K2BeMnCl6 (R32, #155) / r2SCAN+U+rVV10 / electron band mass 1.90 m0
YbCd4O(BO3)3 (Cm) / r²SCAN / average Bader volume per Yb atom 12.5 Å^3 / average Bader volume per Cd atom 14.2 Å^3 / average Bader volume per B atom 1.5 Å^3 / average Bader volume per O atom 13.8 Å^3
hexagonal Ta2GaC(0001) on a CsCl-type VTc(111) substrate / r2SCAN+rVV10 / interface separation energy 4.68 J m-2 / minimum interfacial distance 2.41 Å / contact potential difference V_CPD 0.80 eV
strontium aluminate (P6122, #178) / r²SCAN / Al–O nearest-neighbor distance 1.75 Å / Sr–O nearest-neighbor distance 2.52 Å
LiBe2GaTe4 (I-42m) / DD-r2SCANH with spin-orbit coupling / calculated band gap E_g 2.06 eV
aluminum tantalate (P2/c, #13), temperature: 300 / r²SCAN / phonon thermal conductivity along the c axis at 300 K from r2SCAN Boltzmann transport calculations 13.51 W/(m·K); vs experimental value: AlTaO4 (C2/m): thermal conductivity 3.9 W/(m K) (polycrystal, 94.5% dense, 298 K, laser flash with DSC heat capacity)
RuGa2 (Fddd, #70) / r²SCAN / calculated direct band gap 1.13 eV
Ca3Cu9Ga2 (Immm, #71) / r²SCAN / ⟨q_Bader⟩(Ca) 1.39 e / ⟨q_Bader⟩(Cu) -0.43 e / ⟨q_Bader⟩(Ga) -0.13 e
Ti3Rh5 (Pbam), at 600 K / r²SCAN / median phonon mean free path for heat conduction 6.2 nm / median heat-carrier speed 2.3 km s⁻¹ / median τ_ph (heat carriers) 2.5 ps
NbRh (Pmma), (001) surface, ending in Rh over Nb / r²SCAN / mean in-plane tensile surface stress 2.3 N/m
Rh(111) on top of HfSiO4(100) (zircon structure) / r2SCAN+rVV10 / separation between the metal and substrate slabs 2.03 Å
La2CoGe (P21/m, #11) / r2SCAN + SOC / μ_orb of Co (spins ∥ b) 0.074 Bohr magnetons
Sc3Fe7Al2 (R-3m, #166) / r²SCAN / Sc 3d PDOS at E_F (states/eV/Sc atom) 0.33 / Fe 3d PDOS at E_F (states/eV/Fe atom) 0.59 / Al 3p PDOS at E_F (states/eV/Al atom) 0.31
Ti3AuZn2 (P4/mmm) / r²SCAN / Fermi-level DOS including spin-orbit effects 0.52 per eV per atom
SrNb8O14 (Pbam, #55), at T = 600 K / r²SCAN / 100 × F_cubic/F_harmonic at classical thermal displacements 19 / four-phonon scattering as a percentage of all scattering of heat-carrying phonons 18 / Wigner coherence term as a percentage of total κ_L 37
Pt2CdAl (P4/mmm, #123), in the unit cell of Pt2CdZn / r2SCAN+D3(BJ)-ATM+SOC / density of states within about 0.2 eV of the Fermi energy 0.293 states/eV per atom / Fermi velocity averaged over the Fermi surface 7.105 10⁵ m/s